Simulation summary

r2SCAN gives DyNiGe (No. 62) a calculated density of 9.31 g/cm^3, a decomposition energy ΔEd (compound minus competing phases) of -38 meV per atom and a total DOS at the Fermi energy of 0.55 per eV per atom.

PBEsol predicts that Mg2Hg4SeS5 (Cm) has an electron band mass of 0.09 m_e.

r2SCAN+U+rVV10 shifted to the HSE06 gap gives Cs2VCl3F (Immm) a RI (long-wavelength limit) of 1.68, a high-frequency dielectric constant of 2.83, a n(589 nm) of 1.70, an optical anisotropy Δn in the long-wavelength limit of 0.048, an optical birefringence at 589 nm of 0.053 and a reciprocal dispersive power of 50.

r2SCAN predicts that the (001) facet of ThCr2Si2-type ScCo₂Si₂ (Sc termination above Si and, on the other side, Si termination above 2 Co) has a mean specific surface energy of 1.87 J m⁻² and an average of the principal surface stresses (mean of both faces, tension positive) of -0.4 N/m.

r2SCAN+rVV10 gives K₂LiUTe₄ (No. 10) an electron band mass of 3.30 m_e.

r2SCAN predicts that V₅B₂S (No. 140) (remark: metallic, and in good metals electrons carry most of the heat) has a Pugh's ratio B/G of 1.31, a longitudinal wave velocity of 9.14 km/s, a transverse elastic wave velocity vt of 5.62 km/s, a mean sound speed of 6.20 km/s, a Debye characteristic temperature of 840 K and a minimum lattice contribution to the thermal conductivity of 2.4 W/m·K.

r2SCAN+rVV10 predicts that K₄InCl₅ (No. 12) has an elastic modulus c11 of 29.8 GPa, an elastic modulus c12 of 20.8 GPa, an elastic modulus c13 of 14.6 GPa, an elastic modulus c22 of 33.4 GPa, an elastic modulus c23 of 9.6 GPa and an elastic modulus c33 of 40.7 GPa.

r2SCAN+rVV10 predicts that ordered Y₃PTe₁.₅Se₀.₅ (No. 12) has a spectral reflectance R(λ) at 450 nm of 23 %, a spectral reflectance R(λ) at 550 nm of 25 %, a spectral reflectance R(λ) at 633 nm of 22 % and a spectral reflectance R(λ) at 650 nm of 24 %.

PBEsol predicts that Fe₂Pt₃Ni₂ (No. 160) has a calculated density of 14.87 g/cm^3, a mean nearest-neighbour distance of 2.555 Å, a length of lattice vector a of 2.661 Å, a c lattice constant of 44.49 Å and an average distance from the Fe site to its 12 nearest neighbors of 2.607 Å.

r2SCAN gives SrWNiP₂ (No. 119) a density of states at the Fermi energy of 0.43 per eV per atom.

r2SCAN gives YCo₂B₂C (No. 139) an Y 4d contribution to N(EF) in states per eV per Y atom of 0.20, a Co 3d contribution to N(EF) in states per eV per Co atom of 0.88, a B 2p contribution to N(EF) in states per eV per B atom of 0.086 and a C 2p contribution to N(EF) in states per eV per C atom of 0.13.

r2SCAN predicts that Cs3GaSn4 (Pmmn) has a volume per atom of 42.7 A^3/atom.

HSE03 gives GaAl₂P₃ (No. 71) a lowest ω_opt(Γ) (< 0 if imaginary) of 66.61 cm^-1.

r2SCAN with HSE06 band edges gives Mg at the Ho position in M-holmium tantalate (remark: 4f levels left out) a (3+/2+) thermodynamic transition level below the conduction band edge of 5.31 eV.

HSE06 + spin-orbit coupling gives n-type carriers in ordered SrHf₀.₇₅Ti₀.₂₅O₃ (No. 2) a thermopower at 600 K for a doping level of 1e+18 cm⁻³ of -600 uV/K, a thermopower at 600 K for a doping level of 1e+19 cm⁻³ of -402 uV/K, a thermopower at 600 K for a doping level of 1e+20 cm⁻³ of -204 uV/K and a thermopower at 600 K for a doping level of 1e+21 cm⁻³ of -50 uV/K.

HSE06 predicts that NbTa2C2 (R-3m) (on the lattice of NbV2C2) has a lowest ω_opt(Γ) (< 0 if imaginary) of 143.1 cm^-1.

r2SCAN gives a self-localized hole in DyBi₂O₄I (No. 123) (remark: no self-trapped carrier was found) a trapping energy of 0.00 eV.

PBEsol+DMFT at 600 K with a fixed double counting predicts that Nb₂Co₃Ga (No. 194) has a magnetic-ion share of the DMFT DOS at the gap edge where that share is smaller (0 if gapless or if a wide band sets the gap) of 0.00 %.

HSE06 predicts that CaCuBi (No. 216) (remark: doubtful: it includes the strain energy of another functional's geometry) has an enthalpy of formation of -0.59 eV/atom.

r2SCAN+rVV10 with HSE06 band edges gives the S vacancy in δ-germanium disulfide (16d site (0, 0.25, 0.01)) (remark: further charges may be stable) a (2+/0) thermodynamic transition level above the valence band edge of 0.77 eV, a (2+/0) thermodynamic transition level below the conduction band edge of 2.59 eV, a (0/-) thermodynamic transition level above the valence band edge of 2.43 eV, a (0/-) thermodynamic transition level below the conduction band edge of 0.92 eV, a (-/2-) thermodynamic transition level above the valence band edge of 3.04 eV and a (-/2-) thermodynamic transition level below the conduction band edge of 0.32 eV.

an independent-particle absorption spectrum (r2SCAN, shifted to HSE06's gap) gives CaTa2O6 (P-31m) (gap: HSE06, wavelength: 589, thickness: 500) a calculated energy of the absorption threshold above the fundamental gap of 0.05 eV, a n(589 nm) of 2.02 and an optical birefringence at 589 nm of 0.146.

When Mo3Os (Pm-3n) is measured, the density is 13.1 g/cm³ (approximate). r2SCAN gives A15 Mo₃Os (No. 223) a rigidity modulus of 128 GPa, a Young's modulus E of 337 GPa, a Poisson's ratio σ of 0.32, a calculated density of 12.9 g/cm^3, a bulk modulus B of 306 GPa and a universal anisotropy index (5G_V/GR + KV/KR − 6) of 0.32.

r2SCAN with HSE06 band edges predicts that a P interstitial in ordered Ga₀.₂₅Al₀.₇₅P (No. 215) has a zero-phonon line (ZPL) for hole capture at q = 0 of 1.26 eV, a lattice reorganization energy λ (h⁺ capture, initial q = 0) of 0.82 eV, an avg. phonon energy (h⁺ capture at q = 0) of 17 meV, a lower bound on the HR factor for hole capture at charge 0 of 48.8 and a classical energy barrier for hole capture by multiphonon emission at charge 0 of 0.06 eV.

r2SCAN predicts that SrRh₆Ga₁₂ (No. 166) has a real relative permittivity (n² − k²) at 633 nm of -0.37 and an imaginary permittivity ε″ at 633 nm of 20.

r2SCAN gives IrPdZnIn (No. 47) a real relative permittivity (n² − k²) at 633 nm of -3.4 and an imaginary permittivity ε″ at 633 nm of 19.

r2SCAN+rVV10 predicts that NbP(001)/Au(100), coincidence cell 2 has a minimum atom–atom distance between film and substrate of 2.68 Å.

r2SCAN gives Ti substituting for Cr in Cr2B (I4/mcm) (1 in 16) an energy of substitution of -0.31 eV.

r2SCAN predicts that AuAlCr4S8 (F-43m) has an elastic modulus c11 of 143 GPa, an elastic modulus c12 of 74.4 GPa and an elastic modulus c44 of 44.5 GPa.

r2SCAN+rVV10 shifted to the HSE06 gap predicts that Ba3AgUS6 (R-3c) has a calculated blueshift of the absorption onset from the bandgap of 0.26 eV, a direct-transition absorption onset at α = 10 × 10⁴ cm⁻¹ of 2.97 eV, an α at 589 nm (direct transitions only) of 0.00 per μm and a limiting efficiency of a 0.5-micrometre-thick solar cell based on the direct absorption spectrum of 9.3 %.

In the lab, Sc3CoC4 (Immm) shows a volume of 11.11 Å³/atom (293 K, diffraction). PBEsol gives Sc₃CoC₄ (No. 71) a volume per atom of 10.8 A^3/atom.

r2SCAN and r2SCAN+rVV10 predicts that Sr2SnS4 (Ama2) has a highest infrared-active longitudinal optical mode frequency of 381 cm^-1.

HSE06 gives Cd4MgZnSe5Te (Cm) a calculated density of 5.136 g/cm^3, a mean nearest-neighbour distance of 2.591 Å, a length of lattice vector a of 16.02 Å, a b of 4.317 Å, a c lattice constant of 10.31 Å and a conventional unit cell angle β of 105.6 deg.